First-principles data

We ran HSE06 on the H-H pair (Hᵢ–Hᵢ) in tungstenite (tungsten disulfide) (space group P6₃/mmc) and found that its association energy ((Hᵢ-Hᵢ)× formed from Hᵢ× + Hᵢ×, > 0 is attractive) is 2.81 eV. When C₁₂OBr₁₀ (space group P1̄) is calculated with r²SCAN+rVV10, the NN C–O separation is 1.37 Å, the nearest-neighbour C–C distance is 1.39 Å and the NN C–Br separation is 1.87 Å. We ran HSE06 on C14H13NO5 (space group P-1) and found that its calculated E_gap is 3.6 eV. When MnH₂Se₂O₈ (space group P2₁/c) is calculated with r²SCAN+U, the elastic constant C44 is 16.1 GPa, the elastic constant C55 is 17.1 GPa, the elastic constant C66 is 15.2 GPa, the elastic constant C15 is -2.1 GPa, the elastic constant C25 is -2.7 GPa and the elastic constant C35 is -2.9 GPa. When Pt₆CoNb (space group C2/m) is calculated with r2SCAN, the Vzz at the Nb nucleus is 0.85 ×10²¹ V/m², the ηQ(Nb) is 0.88, the Nb NQCC (absolute value) is 6.57 MHz, the highest nuclear quadrupole resonance frequency of niobium is 1.02 MHz, the Vzz at the Co nucleus is -4.67 ×10²¹ V/m² and the ηQ(Co) is 0.21. We ran r2SCAN on Ta2WSi6 (space group C222) and found that its average QTAIM atomic volume of Ta is 13.5 Å^3, its average QTAIM atomic volume of W is 15.6 Å^3 and its average QTAIM atomic volume of Si is 14.0 Å^3. When CoHgBr₄ (space group P4̄2c) is calculated with HSE06, the calculated Eg^dir is 2.85 eV and the calculated band gap with SOC is 2.81 eV. When Ga₂Ag₃Mg (space group Pmmn) is calculated with r2SCAN, the net spin moment is 0.0 μB/atom. We ran r2SCAN on the ScRh₃/Si (100) interface and found that its interfacial energy γ is -1.38 J/m2. When electrons in BiZnO2F (space group P4mm) is calculated with HSE06 + spin-orbit coupling, the S (900 K, doping 1e+18 cm⁻³) is -537 uV/K, the S (900 K, doping 1e+19 cm⁻³) is -340 uV/K and the S (900 K, doping 1e+20 cm⁻³) is -154 uV/K. When PtSr₄As₂ (space group I4̄2d) is calculated with r²SCAN+rVV10, the net spin moment is 0.0 μB/atom. We ran r²SCAN+D3(BJ) on K2HfTeO6 (space group Fm-3m) (+1.2% uniaxial strain along [001]) and found that its lowest q = 0 optical phonon frequency ν_opt (minus sign if imaginary) is 135.2 cm-1, its ⟨ε∞⟩ is 3.853, its static refractive index n(0) averaged over directions is 1.963 and its linear birefringence (e-ray index minus o-ray index) is 0.005. When RhAsS (space group P213) is calculated with full matrix elements in PBEsol, on HSE06's bands, the μh from full matrix elements is 370 cm²/Vs. We ran r²SCAN shifted to the HSE06 gap on Cu₂YLa₃O₈ (space group P4mm) and found that its static refractive index n(0) is 2.26, its optical dielectric constant is 5.10, its refractive index at a wavelength of 589 nm is 2.44, its long-wavelength birefringence is 0.420, its birefringence at 589 nm is 0.634 and its E_onset (direct absorption, α = 1/μm) is 3.04 eV. When Bi₂CaBa₂ (space group Cmc2₁) (at 300 K) is calculated with r²SCAN+rVV10, the phononic part of the thermal conductivity is 1.0 W/m-K, the κL (isotopically pure) is 1.0 W/m-K, the polycrystalline lattice thermal conductivity (100 nm grain size) is 0.77 W/m-K, the thermal diffusivity of the lattice is 1.1 mm²/s, the CV per unit volume is 0.94 MJ/(m³ K) and the heat-capacity-weighted anharmonic phonon linewidth as a percentage of frequency is 1.5. When conduction-band electrons in ZrP₂O₇ (zirconium pyrophosphate) (space group Pnnm) is calculated with HSE06 + spin-orbit coupling, the peak relaxation-time-normalized power factor at room temperature with S at least 100 μV K⁻¹ in absolute value is 3.7 ×10¹⁰ W/(m K² s). We ran LDA on L12 Ga₃Sc and found that its cell volume per atom is 16 Å^3/atom. Experiment gives it a volume of 17.17 Å³/atom (diffraction). We ran r²SCAN+U shifted to the HSE06 gap on ULi₂Cs₃Br₉ (space group P3̄m1) and found that its static refractive index n(0) is 1.75, its optical dielectric constant is 3.05, its refractive index at a wavelength of 589 nm is 1.78, its long-wavelength birefringence is 0.002, its birefringence at 589 nm is 0.003 and its reciprocal dispersive power is 28. We ran r2SCAN on the 121Sb Mössbauer resonance in Ta₃Ti₃Sb₂ (space group R32) and found that its Sb Mössbauer isomer shift with respect to InSb is 3.34 mm/s, its signed quadrupole coupling constant (QCC) of Sb is -0.32 mm/s, its Vzz at the Sb nucleus is 0.73 ×10²¹ V/m² and its ηQ(Sb) is 0.00. We ran r2SCAN on CoBaKH₆ (space group F4̄3m) and found that its net spin moment is 0.0 μB/atom. When TbSeO₃Cl (space group Pnma) is calculated with r2SCAN (remark: 4f levels left out), the first-order pressure coefficient of the electronic gap is -52.2 meV/GPa, the calculated ∂Eg/∂(ln V) is 1.73 eV and the incompressibility K is 33.1 GPa. We ran r²SCAN + spin-orbit coupling on electrons in DyPt3B (space group P4mm) (remark: The undoped crystal's own electrons and holes change the coefficient by 10 μV/K or more up to 10²¹ per cm³ at 300 K, up to 10²¹ at 600 K and up to 10²¹ at 900 K, and the second set's often at heavier doping and lower temperature too. Those values hang on the overlap, and on giving electrons and holes the same relaxation time. r2SCAN can close a real gap. In the DFT code and without spin-orbit coupling, HSE06 gives these bands no gap) and found that its S (600 K, doping 1e+18 cm⁻³) is -1 uV/K, its S (600 K, doping 1e+19 cm⁻³) is -1 uV/K, its S (600 K, doping 1e+20 cm⁻³) is -1 uV/K and its S (600 K, doping 1e+21 cm⁻³) is -5 uV/K. When Ti₂ScN₃ (space group Immm) is calculated with r2SCAN, the electron-phonon interaction constant λel-ph is 0.55, the share of the total EPC constant due to the three lowest-frequency phonon branches is 37 %, the Tc is 4.3 K, the superconducting critical temperature Tc (anisotropic calculation) is 4.7 K, the McMillan Tc is 4.9 K and the Allen-Dynes superconducting critical temperature is 5.0 K. We ran r²SCAN+rVV10 on Ta₄BTe₈ (space group Pbam) and found that its Ta-projected mean phonon frequency is 138 cm-1, its B-projected mean phonon frequency is 618 cm-1 and its Te-projected mean phonon frequency is 120 cm-1. When PuNi2Si2 (space group I4/mmm) is calculated with r2SCAN, the real permittivity ε′ at 633 nm is -0.14 and the imaginary relative permittivity (2nk) at 633 nm is 10. When SrMgMnP₂O₈ (space group P1̄) is calculated with harmonic phonons (r²SCAN+U, with PBEsol+U's Born charges), the lowest ω_opt(Γ) (r2SCAN+U, < 0 if imaginary) is 54 cm-1, the average vibrational frequency from r2SCAN with a Hubbard U correction is 454 cm-1, the phonon zero-point energy EZP from r2SCAN with a Hubbard U correction is 84.4 meV per atom, the upper limit of the r²SCAN+U phonon spectrum is 1162 cm-1 and the r2SCAN+U lattice heat capacity per unit volume at 298 K in the harmonic approximation is 2.335 MJ/(m³·K). We ran r²SCAN+rVV10 on C₂H₁₀Cl₂N₂ (space group P2₁/c) and found that its average QTAIM atomic volume of C is 8.0 Å^3, its average QTAIM atomic volume of H is 3.8 Å^3, its average QTAIM atomic volume of N is 13.2 Å^3 and its average QTAIM atomic volume of Cl is 32.8 Å^3. When CaYAuSe3 (space group Cmcm) is calculated with r2SCAN, the electron effective mass me* along the a direction is 0.39 m_e, the electron m* (∥ b) is 0.50 m_e and the c-axis electron effective mass is 0.60 m_e. When a neutral Sn antisite on the Pd site (Sn_Pd) (site 1 of 3) in Sn₂CuNiPd₄ (space group Pmmm) (32-atom cell) is calculated with PBEsol, the density of states within about 0.4 eV of the Fermi energy is 0.487 states/eV per atom. When Zr₄AlN₂S (space group P6̄m2) is calculated with r2SCAN, the real permittivity ε′ at 633 nm is 0.77 and the imaginary relative permittivity (2nk) at 633 nm is 18. We ran r2SCAN on Ga₃Ni₂Sr (space group Cmcm) and found that its mean ε2 over 800–2500 nm (interband only, no Drude term) is 30. When La₂Cs₂Te₃S (space group P3m1) is calculated with r²SCAN+rVV10 shifted to the HSE06 gap, the calculated absorption onset energy minus bandgap is 0.51 eV, the E_onset (direct absorption, α = 10/μm) is 2.90 eV, the direct absorption coefficient at 589 nm is 0.00 per μm and the ideal PCE at 0.5 μm absorber thickness (direct transitions only) is 7.5 %.